We ran DFT-r2SCAN on K3Li2GaF9 (P-3m1) and found that its μ0M is 0.063 T and its electron spin polarisation at εF is -100 %.
We ran r2SCAN+rVV10 on AgCdGaTe3 (Cm) (temperature: 300 K) and found that its frequency at 50% cumulative lattice thermal conductivity is 22 cm^-1 and its frequency at 90% cumulative lattice thermal conductivity is 74 cm^-1.
We ran r2SCAN+rVV10 on C8H8CdN4S2 (C2/c) and found that its dE_g/dP is 10.2 meV/GPa, its calculated volume deformation potential of the band gap aV is -0.17 eV, its calculated dE_g^dir/d ln V is -0.19 eV and its inverse volume compressibility is 16.4 GPa.
We ran r2SCAN+rVV10 with HSE06 band edges on trigonal Mg4Ta2O9(0001) deposited on X1-La2SiO5(010) and found that its valence band lineup (Mg4Ta2O9 measured from La2SiO5) is -0.64 eV and its conduction band lineup (Mg4Ta2O9 measured from La2SiO5) is -0.99 eV.
We ran DFT-r2SCAN on Cs2Cu3ZrF12 (P21/m) and found that its V/N is 15.8 A^3/atom. As measured, it has a volume of 16.13 Å³/atom (125 K, diffraction).
When electrons in ZnRh2Se4 (Fd-3m) is calculated with r2SCAN + SOC (remark: The undoped crystal's own electrons and holes change the coefficient by 10 μV/K or more up to 10¹⁸ per cm³ at 600 K and up to 10¹⁹ at 900 K, and the second set's often at heavier doping and lower temperature too. Those values hang on the gap, and on giving electrons and holes the same relaxation time. r2SCAN usually makes a gap too narrow. HSE06 gives these bands a gap of 1.17 eV), the S at carrier concentration 1e+18 cm⁻³ and T = 300 K is -493 uV/K, the S at carrier concentration 1e+19 cm⁻³ and T = 300 K is -297 uV/K, the S at carrier concentration 1e+20 cm⁻³ and T = 300 K is -125 uV/K and the S at carrier concentration 1e+21 cm⁻³ and T = 300 K is -52 uV/K.
We ran DFT-r2SCAN on Ba6Au3Br2 (C2/m) and found that its formation energy from the elements is -1.13 eV per atom.
When a random solid solution of CuInxSc1−xO2 (x = 0.1) (R-3m) is calculated with DFT-HSE06, the Ec(k) − E_VBM at zone-boundary k = (0.5, 0, 0.5) is 3.65 eV.
We ran r2SCAN + SOC on CrCo2Zn2 (I4/mmm) and found that its orbital moment μL of Co for spins parallel to the c axis is 0.032 Bohr magnetons and its orbital magnetic moment of cobalt with spins along the a axis is 0.042 Bohr magnetons.
We ran DFT-HSE06 on As on Sn's site in amorphous SnO2 (remark: this method failed its lab check; a learned potential made the glass; often metastable) and found that its standard deviation of the (+1/0) trap level above EV among sites is 0.21 eV, its standard deviation of the (0/-1) trap level above EV among sites is 0.38 eV and its standard deviation of the (+1/-1) trap level above EV among sites is 0.17 eV.
When PbO (Aem2) is calculated with r2SCAN+rVV10, the convex hull distance ΔE_hull is 36 meV/atom, the E_coh per atom is 4.21 eV per atom, the density is 9.91 g/cm³ and the DFT+SOC formation energy is -1.116 eV per atom. Measurements on PbO (phase not stated) find a cohesive energy of 662 kJ/mol, or 3.43 eV per atom (heats of formation) and a formation enthalpy of -217.32 kJ/mol (298.15 K). Measurements on PbO (α, P4/nmm) find a density of 9.13 g/cm³.
When Li9Co7O16 (P-1) is calculated with r2SCAN+U, the convex hull distance ΔE_hull is 9 meV/atom and the density is 4.77 g/cm³.
We ran N12 on MgZrZn (P4/nmm) (remark: without LO-TO splitting) and found that its highest phonon wavenumber at q = 0 (without LO–TO splitting) is 293 cm^-1.
We ran r2SCAN+rVV10 on CuMnInSe3 (Cm) and found that its density of states effective mass for electrons is 0.16 m_e, its conduction band effective density of states Nc at 300 K is 1.5e+18 per cm³, its energy of the next same-spin conduction band above the lowest conduction band is 0.88 eV, its mh* is 0.92 m_e, its density-of-states mass md* for holes is 3.2 m_e and its Nv at 300 K is 1.4e+20 per cm³.
When the (11-20) surface of HfZrBiSb (P-3m1) (4.1 Å film) is calculated with DFT-r2SCAN, the γ_surf is 0.73 J/m^2.
We ran HSE06 + SOC on electrons in the conduction band of RbAsO2 (Pbcm) and found that its peak thermoelectric power factor per relaxation time at 300 K is 20 ×10¹⁰ W/(m K² s), its peak thermoelectric power factor per relaxation time at 600 K is 34 ×10¹⁰ W/(m K² s) and its peak thermoelectric power factor per relaxation time at 900 K is 42 ×10¹⁰ W/(m K² s).